Computed values

With r2SCAN+rVV10 shifted to the HSE06 gap, we obtain for C40H28MnN2O6 (space group P-1) a theoretical offset of the absorption onset above the band gap of 0.86 eV, an E_onset (direct absorption, α = 10/μm) of 3.21 eV, a 589 nm absorption coefficient due to k-conserving transitions of 0.00 per μm and an ideal PCE at 0.5 μm absorber thickness (direct transitions only) of 7.3 %.
With DFT-HSE06, we obtain for C4H6ClN3O4 (space group P2_1/c) a theoretical min. direct gap of 4.25 eV and a theoretical fundamental gap including spin–orbit effects of 4.11 eV.
With r2SCAN+U+rVV10, we obtain for Cs2LiMoCl6 (space group R-3m) a conduction-band effective mass parallel to the ab plane of 2.3 m₀.
Calculations on α-PbO2 with DFT-HSE06 yield a formation energy of -0.7 eV/atom. In experiments on PbO2 (Pbcn), the formation enthalpy is -265.8 kJ/mol, or -0.9183 eV/atom (α, 298 K).
With DFT-HSE06, we obtain for CuScF5 (space group C2/c) a theoretical E_gap of 5.2 eV.
With DFT-r2SCAN, we obtain for Tm2Co3Si5 (space group C2/c) a C11 of 295 GPa, a C12 of 117 GPa, a C13 of 73.4 GPa, a C22 of 265 GPa, a C23 of 98.8 GPa and a C33 of 259 GPa.
With r2SCAN+rVV10, we obtain for Rh(100) (Fm-3m) on top of SrZnF4(001) (I4_1/a) a shortest interatomic distance across the interface of 2.25 Å and an interfacial dipole energy of 0.883 eV.
With vdW-DF2, we obtain for KEuPSe4 (space group P21/m) an a-axis length of 7.166 Å, a b lattice parameter of 7.136 Å, a c of 9.108 Å and a crystallographic angle β of 107.02 degrees. In experiments on KEuPSe4 (P21/m), a = 6.847, b = 6.952, c = 9.044 Å (crystal structure refinement, on the paper's own axes).
Calculations on C19H11NO2 (space group Pc) with r2SCAN+rVV10 shifted to the HSE06 gap yield a long-wavelength refractive index of 2.14, an electronic part of the relative permittivity (εel) of 4.59, a refractive index at a wavelength of 589 nm of 3.21, an optical anisotropy Δn in the long-wavelength limit of 0.881, a double refraction for 589 nm light of 2.549 and an E_onset (direct absorption, α = 1/μm) of 2.12 eV.
Calculations on the (103) surface of alpha-CeIr2Si2 (terminated by Ir over Si, pattern: 2 of 2 that end so) with DFT-r2SCAN yield a Δz of surface Ir (positive away from the slab center) of -0.40 Å.
Calculations on KCoScBr6 (space group C2) with DFT-HSE06 yield a size of the largest magnetic moment inside any cobalt atomic sphere of 2.69 μ_B.
With r2SCAN with HSE06 band edges, we obtain for V_O in Cu2MoO4 (space group Fddd) (at the chemical potential limit most favorable to the defect) an E_f(q = 0, EF = E_VBM) of 2.52 eV, an E_f(q = -1, EF = E_VBM) of 4.38 eV and an E_f(q = -2, EF = E_VBM) of 6.83 eV.
Calculations on BaRhIn (space group C2/m) with DFT-r2SCAN yield a hyperbolic window width of 0.00 eV and a mean ε2 over 800–2500 nm (interband only, no Drude term) of 26.
With r2SCAN+rVV10, we obtain for YP(100) (Fm-3m) on top of CaS(100) (Fm-3m), lattice match 2 a shortest interatomic distance across the interface of 3.03 Å and an interfacial dipole energy of 0.408 eV.
With r2SCAN+U, we obtain for spinel ZnFeCrO4 (space group Imma) a net spin moment of 0.3 μB per atom.
With DFT-r2SCAN, we obtain for Co2C (space group Pnnm) an unscreened plasma frequency of 2.22 eV, a root-mean-square Fermi velocity of 1.98 ×10⁵ m/s, a ρ0λ product of 22.3 ×10⁻¹⁶ Ω m², an ωp,min of 1.89 eV, a largest principal value of ωp of 2.52 eV and a ρ0λ along the best axis of 17.0 ×10⁻¹⁶ Ω m².
Calculations on the (010) surface of PdSbO4 (space group Cmmm) with r2SCAN+rVV10 yield a WF of 6.6 eV.
Calculations on CoMoSe4 (space group Cm) with r2SCAN+rVV10 yield a net spin moment of 0.0 μB per atom.
With r2SCAN+rVV10, we obtain for AgGaSiSe4 (space group I-4) (600 K) a phonon thermal conductivity along the a axis of 0.94 W/m-K, a κL,b of 0.94 W/m-K and a lattice thermal conductivity along the c axis of 1.1 W/m-K.
Calculations on Mo on As's site in SrAgAsO4 (space group Cmcm) with r2SCAN with HSE06 band edges (remark: further charges may be stable) yield a number of unpaired electrons (q = +1) of 0.00 and a number of unpaired electrons (q = 0) of 1.
Calculations on CsNa4Hg3F12 (space group Im-3) with DFT-r2SCAN yield a mean net atomic charge of Cs from Bader analysis of 0.92 e, a mean net atomic charge of Na from Bader analysis of 0.90 e, a mean net atomic charge of Hg from Bader analysis of 1.38 e and a mean net atomic charge of F from Bader analysis of -0.72 e.
Calculations on Rb2Pt3NpO12 (space group R-3m) with DFT-r2SCAN yield a mean-field transition temperature TMF of 180 K and a TCW of 178 K.
Calculations on Na2GeO3 (space group Cmc2_1) with DFT-r2SCAN (remark: signs depend on the cell's orientation) yield a Pockels tensor component r33 (electronic part) of -0.03 pm/V, a Pockels tensor component r13 (electronic part) of -0.15 pm/V, a Pockels tensor component r23 (electronic part) of -0.04 pm/V, a Pockels tensor component r51 (electronic part) of -0.14 pm/V and a Pockels tensor component r42 (electronic part) of -0.03 pm/V.
Calculations on CdInSbTe (space group Pmn2_1) with r2SCAN+rVV10 yield an atomic volume of 35 A^3/atom.